Computed values

With r2SCAN+rVV10, we obtain for K2In2PbSn (P4mm) (remark: doubtful) a density of electronic states g(E) within roughly 0.4 eV on either side of the Fermi level of 0.212 states/eV per atom.
With r2SCAN meta-GGA, we obtain for a neutral B vacancy in orthorhombic Mn2B (Fddd) (B-rich) an unrelaxed E_form of 1.87 eV and a total magnetic moment change ΔM of 0.0 μB.
With r2SCAN+U, we obtain for Ba3CeNp2O9 (P-3m1) a Np 6d electron count per atom (filled states) of 1.5, a mean energy of the filled neptunium 6d states measured from the valence band edge of -4.17 eV, a Np 5f electron count per atom (filled states) of 3.8, a mean energy of the filled neptunium 5f states measured from the valence band edge of -0.89 eV, an O 2p electron count per atom (filled states) of 4.8 and a mean energy of the filled oxygen 2p states measured from the valence band edge of -3.30 eV.
Calculations on C9H18N2O2 (P-1) with r2SCAN+rVV10 yield a ΔH_f of -0.32 eV per atom.
With r2SCAN meta-GGA, we obtain for V3CrRh6 (P21/m) an electronic density of states at the Fermi level N(E_F) of 0.66 per eV per atom.
Calculations on BaCaMo4O8 (Amm2) (under uniaxial strain of +3.6% in the [001] direction, other dimensions fixed) with PET-OMat-S (machine-learned potential) (remark: doubtful: it relaxed to a cell whose proportions differ from the given one's by over 8%) yield a min. optical phonon freq. at Γ (imag. as negative) of 63.50 1/cm.
Calculations on spherocobaltite (cobalt carbonate) with PBE+U yield a mean atomic volume of 9.8 Å3/atom. In the lab, CoCO3 (R-3c) shows a volume of 9.39 Å³/atom (diffraction).
With r2SCAN meta-GGA, we obtain for Mn2Co2IrPtGa2 (P-4m2) an average atomic basin volume of manganese from Bader analysis of 9.9 Å^3, an average atomic basin volume of cobalt from Bader analysis of 11.8 Å^3, an average atomic basin volume of iridium from Bader analysis of 19.5 Å^3, an average atomic basin volume of platinum from Bader analysis of 19.6 Å^3 and an average atomic basin volume of gallium from Bader analysis of 11.1 Å^3.
Calculations on Ba4N2HI (R-3m) with DFT-LDA yield a ΔH_f of -1.06 eV per atom.
Calculations on ScNbMn4 (R3m) with r2SCAN meta-GGA yield a stiffness coefficient c11 of 189 GPa, a stiffness coefficient c12 of 5.3 GPa, a stiffness coefficient c13 of 14.9 GPa, a stiffness coefficient c33 of 160 GPa, a stiffness coefficient c44 of 66.6 GPa and a stiffness coefficient c14 of 5.0 GPa.
Calculations on HfWB3 (Cmcm) with r2SCAN meta-GGA yield a calculated density of 13.08 g/cm^3, a signed distance to the hull of all other phases (positive above) of 38 meV/atom, a cohesion energy of 7.34 eV per atom and a DOS at the Fermi level of 0.20 per eV per atom.
With vdW-DF3-opt2, we obtain for ordered Cd0.6Hg0.4Se (R3m) (remark: without LO-TO splitting) a highest phonon wavenumber at q = 0 (without LO–TO splitting) of 184 1/cm.
Calculations on aluminum phosphide (P4_2/mnm) ([001] axis strained uniaxially by -3%) with HSE06 hybrid DFT yield a calculated E_gap of 2.47 eV. In experiments on unstrained AlP (phase not stated), the band gap is 2.45 eV (approximate).
Calculations on Rb2CaPaS4 (P2/m) with r2SCAN+rVV10 yield an electron effective mass m* of 2.20 m_e.
Calculations on YBaCuFeO5 (P4mm) (+2% uniaxial strain along [001]) with DFT (PBEsol) (remark: not the ground state; without LO-TO splitting) yield a highest phonon wavenumber at q = 0 (without LO–TO splitting) of 598 1/cm. As measured, unstrained YBaCuFeO5 (alloy, P4/mmm) has a highest zone-centre phonon of 675 cm⁻¹ (300 K, Raman).
Calculations on BaCaRh2In4 (Amm2) with r2SCAN meta-GGA yield an electric field gradient (EFG) V_zz at barium nuclei of 3.74 ×10²¹ V/m², a Ba-site field-gradient asymmetry parameter of 0.17, an absolute value of the nuclear quadrupole coupling constant of barium of 21.3 MHz, a max. NQR freq. (Ba) of 10.7 MHz, an electric field gradient (EFG) V_zz at calcium nuclei of -3.18 ×10²¹ V/m² and a Ca-site field-gradient asymmetry parameter of 0.75.